Experiment gives C7H9N3O4 (P-1, Z = 2, 298 K, diffraction) a volume of the unit cell of 442 Å³.

Experiments find that Ta5P3 (Pnma, Z = 8, diffraction) has a volume of the unit cell of 987 Å³.

Experiment gives C8O4Se2 (Pnnm, Z = 2, crystal structure determination) a volume of the unit cell of 431 Å³.

Experiments find that P2Pb4O9 (P21/c, Z = 4, diffraction) has a volume of the unit cell of 945 Å³.